Computed values

Task: estimate the HSE06 + SOC result for ordered Hg<sub>0.5</sub>Zn<sub>0.5</sub>Se in I-42d, tetragonal.
Answer: undoped carriers of each sign (600 K) 1.4e+15 per cm³ and undoped carriers of each sign (900 K) 5.7e+16 per cm³

Task: estimate the HSE06 + SOC result for Sb<sub>2</sub>OSe<sub>2</sub> in C2/m, monoclinic.
Answer: undoped conductivity over relaxation time (best conducting, 900 K) 0.016 ×10¹⁸ per Ω m s, undoped conductivity over relaxation time (second, 900 K) 0.0018 ×10¹⁸ per Ω m s and undoped conductivity over relaxation time (third, 900 K) 0.0014 ×10¹⁸ per Ω m s

Task: estimate the DFT (r2SCAN) result for Fe<sub>5</sub>Rh<sub>6</sub>Ge in P2/m, monoclinic.
Answer: resistivity times mean free path along worst axis 25.8 ×10⁻¹⁶ Ω m² and spin polarisation of current 68 %

Task: estimate the PET-OMAD-S+D3(BJ) (machine-learned potential) result for a nanosheet of LaH<sub>2</sub>I in P-3m1, trigonal (1 layer).
Answer: cleavage energy 0.46 J/m²

Q: What does r²SCAN+rVV10 give for Cmcm V<sub>2</sub>B<sub>3</sub>(010) grown on Pna2<sub>1</sub> ZnCl<sub>2</sub>(010)?
A: The shortest distance across is 2.28 Å.

Task: estimate the MVS result for the (311) surface plane of tellurium in Pm-3m, cubic (10.5 Å film).
Answer: theoretical band gap 0.00 eV
In the lab, bulk Te (hexagonal, P3121) shows a band gap of 0.32 eV (electrical conductivity).

Q: What does DFT (r2SCAN) give for Ti<sub>2</sub>AgAu in Pmma, orthorhombic?
A: The volume is 16.8 Å³ per atom.

Task: estimate the DFT-LDA result for L12 PdAu<sub>3</sub> (remark: doubtful).
Answer: density of states within about 0.2 eV of the Fermi level 0.326 states/eV per atom and mean Fermi velocity 8.121 10⁵ m/s

Q: What does r²SCAN+rVV10 give for ReS4V in Pmma, no. 51?
A: The bulk modulus is 57 GPa.

Q: What does DFT (r2SCAN) give for CaAu<sub>2</sub>AlSi in I-4m2, tetragonal?
A: The reflectance (450 nm) is 50 %, the reflectance (550 nm) is 64 %, the reflectance (633 nm) is 61 % and the reflectance (650 nm) is 61 %.

Task: estimate the hybrid DFT (HSE06) result for Ta<sub>2</sub>Pd in P4/nmm, tetragonal.
Answer: lowest optical phonon at the zone centre (negative if imaginary) 82.78 cm⁻¹

Q: What does DFT (r2SCAN) give for M'-ytterbium orthotantalate?
A: The magnetisation is 0.16 T.
In the lab, it shows a saturation moment per atom of 0.249 μB (M' monoclinic, powder, isothermal magnetization up to 14 T).

Task: estimate the r²SCAN+rVV10 result for Zn2Sn2Sb3As in C2 (at 600 K).
Answer: frequency below which heat is carried in 100 nm grains (50%) 44 cm-1 and frequency below which heat is carried in 100 nm grains (90%) 95 cm-1

Task: estimate the HISS result for MnBiSbO<sub>6</sub> in P312, trigonal.
Answer: highest zone-centre vibration of the computed cell 694.5 cm⁻¹ and largest spin moment on one atom 4.565 μB

Q: What does hybrid DFT (HSE06) give for a Si–Ca defect pair (Si<sub>Y</sub>–Ca<sub>Y</sub>) in cubic yttrium sesquioxide in Ia-3, cubic?
A: The transition level above valence band (+1/0) is 1.06 eV, the transition level below conduction band (+1/0) is 4.60 eV, the transition level above valence band (0/-2) is 4.98 eV and the transition level below conduction band (0/-2) is 0.68 eV.

Q: What does DFT (r2SCAN) give for IrCuGa<sub>3</sub> in C2/m, monoclinic?
A: The volume is 15.4 Å³ per atom.